When largely disordered Ir3Ba on amorphous ZrO2 with 7 O/nm² between them is calculated with r2SCAN with HSE06 band edges (remark: a learned potential made the glass; doubtful), the p-type Schottky barrier height is 3.307 eV.
We ran DFT-r2SCAN on Nb5W2Mo5 (C2/m) and found that its occupation n_4d per Nb atom is 4.2, its band center ε_4d − E_F of occupied Nb states is -2.17 eV, its occupation n_5d per W atom is 4.9, its band center ε_5d − E_F of occupied W states is -2.31 eV, its occupation n_4d per Mo atom is 5.2 and its band center ε_4d − E_F of occupied Mo states is -2.34 eV.
When 193Ir Mössbauer spectroscopy of cubic CaIrF6 (Fm-3m) is calculated with DFT-r2SCAN, the Ir IS vs. Ir metal is -1.78 mm/s.
When tetragonal Si11C (P-4m2) is calculated with rev-vdW-DF2, the density of states within about 0.4 eV of the Fermi energy is 0.052 states/eV per atom.
When orthorhombic Y3AsO7 (Cmcm) is calculated with DFT-r2SCAN, the V_zz at the As nucleus is 10.6 ×10²¹ V/m², the As quadrupolar asymmetry parameter η_Q is 0.09, the size of the As NMR quadrupolar coupling C_Q is 79.7 MHz and the highest As NQR frequency is 39.9 MHz.
We ran DFT-r2SCAN on orthorhombic Sr2Ag3Ga (Pmm2) and found that its bulk modulus B is 42 GPa.
We ran RPBE on the (10-10) surface of NiAs-type PtSn (P63/mmc) and found that its specific surface energy is 0.7 J/m2.
We ran OFR2 on monoclinic C6H8N2O2 (P2_1/c) (at 4 GPa) and found that its harmonic mean of the directional hole effective masses is 2.043 m_e.
We ran DFT-HSE06 on CoMnRuO6 (P42nm) and found that its calculated minimum direct band gap is 0.82 eV.
When monoclinic Hf4SnSb7 (Pm) is calculated with DFT-r2SCAN, the electronic density of states at the Fermi level N(E_F) is 0.27 per eV per atom.
When monoclinic trihafnium tetranitride (Hf3N4) (C2/m) is calculated with r2SCAN + spin-orbit coupling (remark: The undoped crystal's own electrons and holes change the coefficient by 10 μV/K or more up to 10¹⁸ per cm³ at 900 K, and the second set's often at heavier doping and lower temperature too. Those values hang on the gap, and on giving electrons and holes the same relaxation time. r2SCAN usually makes a gap too narrow. HSE06 gives these bands a gap of 1.88 eV), the intrinsic thermopower at 900 K is -143 μV/K.
When the (011) surface plane of triclinic Na2ZrGe2O7 (P-1) (terminated by O over Zr) is calculated with DFT-r2SCAN, the energy separation of unfilled surface states below the conduction-band bottom is 1.04 eV and the directionally averaged tensile surface stress is -0.5 N/m.
We ran r2SCAN+U on Cs2RbMn2F7 (I4/mmm) (at 300 K) and found that its force from third-order IFCs as % of that from second-order IFCs at classical thermal displacements is 26, its percentage of the inverse lifetime of heat-carrying phonons due to four-phonon collisions is 12 and its coherence contribution to lattice thermal conductivity in percent is 18.
When C4H9NO2S (P-1) is calculated with DFT-HSE06, the calculated E_g is 5.6 eV.
When tetragonal Ba2Pb2As2O (I4/mmm) is calculated with WC, the density of states within about 0.2 eV of the Fermi energy is 0.142 states/eV per atom.
We ran r2SCAN shifted to the HSE06 gap on monoclinic CuScSe2 (C2/m) and found that its calculated offset of the absorption onset above the band gap is 0.12 eV, its direct optical absorption onset E_onset at 10 μm⁻¹ is 2.30 eV, its direct-transition absorption coefficient α(589 nm) is 4.2 per μm and its ideal PCE at 0.5 μm absorber thickness (direct transitions only) is 29.0 %.
We ran DFT-r2SCAN on the (20-21) surface plane of hexagonal Mo2SiC (P6_3/mmc) and found that its specific surface energy is 1.5 J/m2.
When B2 ScRh (Pm-3m) is calculated with DFT-r2SCAN, the mean force-constant self-term for Sc is 135 N/m and the mean force-constant self-term for Rh is 120 N/m.
We ran DFT-HSE06 on monoclinic InAl2N3 (Cc) and found that its calculated E_g is 3.2 eV.
We ran r2SCAN+rVV10 on Bi4Ge3O12(100)/Cu2ZnGeS4(001) and found that its interfacial work of separation is 0.52 J/m2 and its d_min (film–substrate) is 1.86 Å.
We ran DFT (LDA) on CSi9 (R3m) and found that its density of states within about 0.2 eV of the Fermi energy is 0.044 states/eV per atom.
When monoclinic V2O3F (C2) is calculated with r2SCAN+U, the mean-field ordering temperature is 267 K and the paramagnetic Curie temperature θ_p is 112 K. Experiment gives V2O3F (rutile, P42/mnm) a Curie-Weiss temperature of -70 K.
When orthorhombic Ga7C (Fmm2) is calculated with DFT-r2SCAN, the formation enthalpy is 0.0 eV per atom.
When trigonal Sb2Se2BrCl (P3m1) is calculated with r2SCAN+rVV10, the E above hull is 45 meV/atom, the cohesive energy per atom is 2.83 eV per atom, the crystal density is 4.94 g/cc and the formation energy with SOC is -0.523 eV per atom.
We ran vdW-DF3-opt1 on tetragonal BSi2P (I-42d) (at 8 GPa) (remark: without LO-TO splitting) and found that its highest-frequency Γ mode without LO–TO splitting is 813 cm⁻¹.
We ran DFT-PBEsol on a substitutional Cd impurity at the Li site in monoclinic Li2Cu2TeO6 (C2/m) (1 in 8) (remark: doubtful) and found that its net spin magnetisation per cell is 0.049 Bohr magnetons and its maximum site-projected spin moment is 0.519 Bohr magnetons.
We ran DFT-r2SCAN on orthorhombic La3Rh3Si2 (Pnma) and found that its formation enthalpy is -1.0 eV per atom.
When spinel magnesium thioaluminate is calculated with DFT-r2SCAN, the calculated E_g is 3.0 eV. When MgAl2S4 (Pnma) is measured, the optical gap is 4.33 eV (at 13 K, by optical absorption, on a single crystal).
We ran r2SCAN + spin-orbit coupling on monoclinic AuAsO3 (C2/m) (remark: The undoped crystal's own electrons and holes change the coefficient by 10 μV/K or more up to 10²⁰ per cm³ at 300 K, up to 10²⁰ at 600 K and up to 10²¹ at 900 K, and the second set's often at heavier doping and lower temperature too. Those values, of which some even have their sign reversed, hang on the overlap, and on giving electrons and holes the same relaxation time. r2SCAN can close a real gap. HSE06 gives these bands a gap of 0.30 eV) and found that its undoped σ/τ along the least conducting axis at 300 K is 1.9 ×10¹⁸ per Ω m s, its undoped σ/τ along the least conducting axis at 600 K is 4.9 ×10¹⁸ per Ω m s and its undoped σ/τ along the least conducting axis at 900 K is 8.3 ×10¹⁸ per Ω m s.
We ran DFT-r2SCAN on tetragonal GaAl2As3 (I-4m2) (at 2 GPa) and found that its lowest Γ-point phonon frequency excluding acoustic modes (imaginary reported as negative) is 87.88 cm⁻¹, its directionally averaged lattice thermal conductivity κ_L at 300 K is 48.27 W/m-K, its in-plane (⊥ c) lattice thermal conductivity at 300 K is 52.54 W/m-K and its mean κ_lat of the monoisotopic crystal at T = 300 K is 48.87 W/m-K.
When Ba2MgTe3 (Pnma) is calculated with DFT-r2SCAN, the modulus of rigidity (G) is 17 GPa and the modulus of elasticity in tension is 44 GPa.
We ran DFT-HSE06 on orthorhombic PbBi2S4 (Pnma) and found that its calculated minimum direct band gap is 1.74 eV and its calculated E_gap with SO coupling is 1.04 eV.